Q: What does r²SCAN give for CePt (Cmcm)?
A: The density of states within about 0.2 eV of the Fermi level is 2.568 states/eV per atom, the mean Fermi velocity is 1.588 10⁵ m/s, the spin polarisation near the Fermi level is 68.35 % and the largest spin moment on one atom is 0.725 μB.

Q: What does r²SCAN give for SrCu₂GaSe₄ (I4̄2m)?
A: The states at the Fermi level per eV per atom of its element (Sr 4d) is 0.095, the states at the Fermi level per eV per atom of its element (Cu 3d) is 0.66, the states at the Fermi level per eV per atom of its element (Ga 4s) is 0.005, the states at the Fermi level per eV per atom of its element (Ga 4p) is 0.061 and the states at the Fermi level per eV per atom of its element (Se 4p) is 0.50.

Q: What does r²SCAN+rVV10 give for C₁₃H₁₈O₂ (P1̄)?
A: The shear modulus is 6.5 GPa, the Young's modulus is 16.7 GPa, the Poisson ratio is 0.28, the density is 1.33 g/cm³, the hydrostatic bulk modulus is 12.8 GPa and the universal anisotropy index is 1.2.

Q: What does HSE06 give for LaMnO3 (Pm-3m)?
A: The theoretical band gap is 0.00 eV.
Experimentally, LaMnO3 (orthorhombic perovskite, Pnma) has a band gap of 1.3 eV.

Q: What does HSE06 + spin-orbit coupling give for holes in Pb₂Bi₂Se₅ (P3̄m1)?
A: The highest power factor over relaxation time (with a coefficient of at least 100 microvolt per K, 300 K) is 24 ×10¹⁰ W/(m K² s).

Task: estimate the BEEF-vdW result for a (001)-oriented surface of LiCdBO₃ (lithium cadmium borate) (P1̄) (film thickness 16.5 Å).
Answer: surface electron affinity 3.44 eV

Task: estimate the PBE0 result for a S-on-O substitution (S_O) in bixbyite indium(III) oxide (Ia3̄) (remark: the host may rearrange around S_O(+6); S_O(+6) may not be converged; the host may rearrange around S_O(+4); S_O(+4) may not be converged).
Answer: transition level above valence band (+6/+4) 1.07 eV

Task: estimate the r²SCAN result for h-tungsten(VI) oxide (P6/mmm).
Answer: net magnetic moment 0.00 μB per atom

Task: estimate the r²SCAN+rVV10 result for Hg₄CdTeSe₄ (I4̄m2).
Answer: elongation of the equilibrium shape 1, flatness of the equilibrium shape 1.37, share of the equilibrium shape on its main form of face 42 %, mean surface energy of the equilibrium shape 0.299 J/m², formation energy of a 5 nm particle -0.232 eV per atom and sphericity of the equilibrium shape 0.90

Task: estimate the r²SCAN with HSE06 band edges result for SiO₂ covered by W₃Re (remark: a learned potential made the glass; doubtful).
Answer: hole barrier 5.01 eV

Task: estimate the r²SCAN+rVV10 result for Cu2HgSnTe4 (I-42m).
Answer: thermal pressure at 300 K (a) 1.5 MPa/K, thermal pressure at 300 K (b) 1.5 MPa/K and thermal pressure at 300 K (c) 1.4 MPa/K

Task: estimate the r²SCAN+rVV10 result for Ba₆IrP₂I₃ (C2/m).
Answer: formation energy -1.47 eV per atom

Q: What does r²SCAN+rVV10 shifted to the HSE06 gap give for KCu₂VBr₈ (P1̄)?
A: The theoretical onset above band gap is 0.07 eV, the onset of direct absorption at 10 per μm is 0.74 eV, the direct absorption at 589 nm is 14 per μm and the efficiency of an ideal solar cell 0.5 μm thick by direct absorption is 16.7 %.

Task: estimate the r²SCAN+rVV10 result for BaSrPdCu (R3m).
Answer: reflectance (450 nm) 39 %, reflectance (550 nm) 43 %, reflectance (633 nm) 43 % and reflectance (650 nm) 45 %

Task: estimate the r²SCAN+rVV10 result for Nb(110) on Zr-ended CaZrO3(010) (orthorhombic perovskite structure).
Answer: spacing 2.10 Å

Q: What does r²SCAN give for the Pt₂RhSb (101) surface (P4/mmm) (terminated by PtSb over PtRh)?
A: The work function is 4.49 eV.